Calculated properties

According to HSE06 + spin-orbit coupling, n-type carriers in cubic ThO2 has a Seebeck coefficient S at T = 600 K and doping concentration 1e+18 cm⁻³ of -846 μV/K, a Seebeck coefficient S at T = 600 K and doping concentration 1e+19 cm⁻³ of -647 μV/K, a Seebeck coefficient S at T = 600 K and doping concentration 1e+20 cm⁻³ of -449 μV/K and a Seebeck coefficient S at T = 600 K and doping concentration 1e+21 cm⁻³ of -253 μV/K.
According to DFT (r2SCAN), rhombohedral BiY3Na4S8 [R-3m] has an energy above hull (E_hull) of 1 meV/atom, a cohesion energy of 4.49 eV per atom, a mass density of 3.72 g/cm^3 and a formation energy with SOC of -1.805 eV per atom.
According to DFT (r2SCAN), orthorhombic Ru2MgY2 [Immm] has a fractional change in magnetic moment per fractional change in volume of 4.31 and a hydrostatic bulk modulus of 87.5 GPa.
At the r2SCAN+rVV10 level, Y6SiTe3S2 [C2/m] shows a free-carrier plasma energy without interband screening of 3.52 eV, a lowest bare plasma energy over all polarisations of 2.39 eV, an energy of the lowest-lying plasmon of 16.43 eV, an αs (opaque sample) of 57 %, a light transmittance τv of a 10 nm layer of 49 % and a hyperbolic bandwidth of 0.61 eV.
At the r2SCAN with HSE06 band edges level, a carbon-on-oxygen substitution (C_O) in monoclinic Li3SbO4 [P2/c] (4g site at (0.28, 0.4, 0.51), under growth conditions most favorable to the defect) (remark: further charges may be stable) shows a formation energy with the Fermi level at midgap of 5.34 eV.
At the r2SCAN+rVV10 level, monoclinic C12H12CuN2O6 [Cc] shows a zz component of the Cu electric-field-gradient tensor in its principal axis system of -9.85 ×10²¹ V/m², an asymmetry parameter η of the Cu EFG tensor of 0.13, a magnitude of the Cu quadrupole coupling constant of 52.4 MHz and a highest Cu NQR frequency of 26.3 MHz.
According to HSE06 + spin-orbit coupling, monoclinic BaAs2P [C2/m] has a carrier concentration n = p in the undoped material at 600 K of 8.5e+15 cm^-3 and a carrier concentration n = p in the undoped material at 900 K of 3.1e+17 cm^-3.
At the SevenNet-l3i5 (machine-learned potential) level, trigonal AuPd2Te6 [P-31m] (ordered P-31m structure with 33% unlike-atom pairs) shows a configurational energy relative to the ordered P-31m structure containing 67% unlike pairs of 2.535 meV/atom.
According to r2SCAN with HSE06 band edges, a rubidium vacancy defect (Vac_Rb) in orthorhombic HfLiRbS3 [Cmcm] (remark: further charges may be stable) has a FWHM at 300 K of the luminescence from electron capture by a centre of charge 0 of 0.59 eV.
At the r2SCAN+rVV10 level, orthorhombic CuLaBaSe3 [Pnma] (evaluated at temperature T = 300 K) shows a median speed of the phonons responsible for heat conduction along the easiest heat-flow direction of 1.4 km/s and a κ-weighted median phonon lifetime for transport along the most conductive direction of 11 ps.
According to DFT (r2SCAN), trigonal CaBaLi2P2 [P-3m1] (evaluated at temperature T = 300 K) has a cubic-to-harmonic force ratio in percent at classical thermal displacements of 16, a percentage share of four-phonon interactions in the scattering of heat-conducting phonons of 20 and a coherence contribution to lattice thermal conductivity in percent of 11.
According to DFT (r2SCAN), hexagonal Ti2Zr3Si3 [P6_3/mcm] has an average volume per atom of 17.5 Å³ per atom.
At the hybrid DFT (HSE06) level, monoclinic V10BaO17 [C2/c] shows a calculated bandgap of 1.97 eV.
According to hybrid DFT (HSE06), Mg on Zn's site next to Si on Ga's site in InGaZnO4 [P2/m] (an ordered alloy) (remark: shallow levels aren't counted) has a most favorable charge state for all EF from VBM to CBM of 1 e.
At the DFT (r2SCAN) level, tetragonal MnCr3 [P4/mmm] shows a spontaneous magnetization of 0.19 T and a P(EF) of 32 %.
According to DFT (r2SCAN), tetragonal ZnCu2O4 [I4_1/a] has a B/G ratio of 3.41, a longitudinal sound velocity vL of 6.19 km/s, a sound velocity vT (shear mode) of 2.84 km/s, a mean sound speed of 3.20 km/s, a Debye temperature θD of 440 K and a minimum lattice thermal conductivity of 1.4 W/m·K.
According to DFT (r2SCAN), LaHfGe3 [P63/mmc] has a heat of formation of -0.76 eV per atom.
According to hybrid DFT (HSE06), a silicon-on-gallium substitution complexed with a gallium vacancy defect (Si_Ga–Vac_Ga) in CuAu-I ordered GaInAs2 (ordered alloy structure) (remark: Si_Ga–v_Ga can rearrange into a lower defect; shallow levels aren't counted) has a highest thermodynamically stable charge state of -1 e.
At the DFT (r2SCAN) level, monoclinic Sn2Pd4Ba3 [C2/m] shows a heat of formation of -0.69 eV per atom.
According to DFT (r2SCAN), monoclinic Cu2Ba2P2Te2O13 [C2/c] has an electron effective mass me* at 3° from c of 1.1 m0, a conduction-band effective mass 3° off the bc-plane normal of 9.4 m0 and an electron effective mass along b of 32 m0.
According to DFT (PBEsol), orthorhombic K2SI3Br3 [Fmm2] (+2.4% biaxial strain parallel to (001)) has a me* of 0.22 m0.
At the PET-OMAD-S (machine-learned potential) level, Mg5S3Se2 [Cm] (+1.2% biaxial strain in the (001) plane) shows a total energy per atom referenced to zero strain of 1.136 meV/atom and a mean biaxial stress (tension positive) of 0.645 GPa.
At the r2SCAN+rVV10 with HSE06 band edges level, orthorhombic ScAlN2(110) [wurtzite (10-10)]/rhombohedral barium titanate (11-20) shows a ΔEv (ScAlN2 relative to BaTiO3) of 2.64 eV and a ΔEc (ScAlN2 relative to BaTiO3) of 3.19 eV.
At the hybrid DFT (HSE06) level, orthorhombic Sr3SiO [Imma] shows a calculated bandgap of 0.57 eV. When Sr3SiO (Pnma) is measured, the optical gap is 0.84 eV (from a Tauc plot for a direct gap, at room temperature, by diffuse reflectance, on a pressed powder).
At the HSE06 + spin-orbit coupling level, the interface of In0.1875Al0.125Ga0.6875As with Ga0.125Al0.875As, strained to GaAs (001) shows a ΔEc (Ga0.125Al0.875As relative to In0.1875Al0.125Ga0.6875As) of 0.221 eV, a ΔEv (In0.1875Al0.125Ga0.6875As relative to Ga0.125Al0.875As) of 0.515 eV, a calculated Eg(In0.1875Al0.125Ga0.6875As) of 1.23 eV and a calculated Eg(Al0.875Ga0.125As) of 1.96 eV.
According to r2SCAN+rVV10, a phosphorus-on-sulfur substitution (P_S) (site 1 of 8) in monoclinic Zn2CdBeS4 [Cm] (1 out of 16) (remark: doubtful: the moment doesn't fit the electron count, so bands are partly filled on this k-mesh) has a calculated widest band gap in the vicinity of the Fermi level of 1.752 eV and a calculated energy separation between the highest filled and lowest empty states of 0.000 eV.
At the r2SCAN+U level, PuP2IO8 [C2/m] shows an average volume per atom of 19.3 Å³ per atom.
At the DFT (r2SCAN) level, Ca2NiCu3Ga4 [P-4m2] shows a mass density of 5.909 g/cm^3, a mean nearest-neighbour (NN) spacing of 2.572 Å, a unit-cell edge length a of 4.063 Å, a unit-cell edge length c of 10.36 Å and an avg. 1NN shell distance (Cu site) of 2.459 Å.
According to SCAN, rhombohedral Al3PtTa2 [R-3m] has a near-Fermi-level density of states (DOS, window half-width ≈ 0.4 eV) of 0.443 states/eV per atom.
According to r2SCANh, cubic ZnLi2Ge [F-43m] has a calculated bandgap of 0.62 eV.
According to DFT (r2SCAN), rhombohedral MgY2GeO6 [R-3] has a magnitude of the O quadrupole coupling constant of 2.96 MHz and a highest O NQR frequency of 0.837 MHz.
According to DFT (r2SCAN), TaNb4V [P-3m1] has a real part of the dielectric constant at a wavelength of 633 nm of -5.5 and an imaginary part of the dielectric function at 633 nm of 19.